When tetragonal Sc₅PdPt₄ intermetallic [#123] is calculated with r2SCAN, the volume per atom is 17.8 A^3/atom.
We ran r2SCAN+D4 on cubic Cs₂SrCdCl₆ (cesium strontium cadmium chloride) [#225] (+0.8% biaxial strain in the (110) plane) and found that its volume per atom is 32.4 A^3/atom.
Experiment gives Co2B (I4/mcm) a volume of 8.85 Å³/atom (diffraction). We ran SevenNet-l3i5 (machine-learned potential) on Co2B [Fddd] and found that its volume per atom is 8.7 A^3/atom.
When triclinic RhTiF₆ (rhodium titanium fluoride) [#2] is calculated with r2SCAN+U, the volume per atom is 13.2 A^3/atom.
We ran r2SCAN+U on Sr3FeScO6 [R-3c] and found that its volume per atom is 13.7 A^3/atom.
When rhombohedral In₄NP₂As [#160] (at 6 GPa) is calculated with PBEsol, the volume per atom is 21.8 A^3/atom.
We ran r2SCAN on orthorhombic Nb₃CoN (niobium cobalt nitride) [#63] and found that its volume per atom is 13.9 A^3/atom.
We ran r2SCAN+rVV10 on cubic copper(I) tetracyanoborate (CuBC₄N₄) [#215] and found that its volume per atom is 15.5 A^3/atom.
When rhombohedral Na₃Th(CO₃)₄ [#155] is calculated with r2SCAN, the volume per atom is 12.3 A^3/atom.
When WNi3 [Pm-3n] is calculated with rev-vdW-DF2, the volume per atom is 11.9 A^3/atom.
We ran r2SCAN+rVV10 on C13H16I2N4O [P-1] and found that its volume per atom is 11.0 A^3/atom.
We ran r2SCAN on orthorhombic Ga₂GeO₅ [#58] and found that its volume per atom is 12.3 A^3/atom.
When TiSn2Se6 [C2/m] is calculated with r2SCAN+rVV10, the volume per atom is 25.5 A^3/atom.
When monoclinic ZnSb₂ (zinc antimonide) [#14] is calculated with r2SCAN+rVV10, the volume per atom is 30.5 A^3/atom.
When ZrSi2O6 [C2/c] is calculated with r2SCAN, the volume per atom is 12.8 A^3/atom.
We ran r2SCAN on monoclinic NaLiLa₄Co₂O₁₂ [#14] and found that its volume per atom is 11.8 A^3/atom.
We ran r2SCAN+rVV10 on rhombohedral La₄Cu₂Ga₂Si₂BrF [#160] and found that its volume per atom is 22.9 A^3/atom.
Experiment gives ZrO2 (P42/nmc) a volume of 11.16 Å³/atom (diffraction). When tetragonal zirconium(IV) oxide is calculated with r2SCAN, the volume per atom is 11.3 A^3/atom.
We ran SCAN on cubic ScRhCu₄ intermetallic [#216] and found that its volume per atom is 13.1 A^3/atom.
Experimentally, C18H22Br4Hg2S2 (P-1) has a volume of 12.64 Å³/atom (293 K, diffraction). When C18H22Br4Hg2S2 [P-1] is calculated with r2SCAN+rVV10, the volume per atom is 12.1 A^3/atom.
When monoclinic UPu₂Cl₈ (uranium plutonium chloride) [#12] is calculated with r2SCAN+rVV10, the volume per atom is 24.1 A^3/atom.
When tetragonal AgZnNbO₄ (silver zinc niobium oxide) [#82] is calculated with r2SCAN, the volume per atom is 16.5 A^3/atom.
When Mg3ZnO4 [P-6m2] is calculated with AM05, the volume per atom is 11.4 A^3/atom.
Measurements on RbNbO3 (P-1) find a volume of 17.24 Å³/atom (diffraction). We ran MS-PBEl on rhombohedral rubidium niobate (RbNbO₃) [#160] and found that its volume per atom is 14.4 A^3/atom.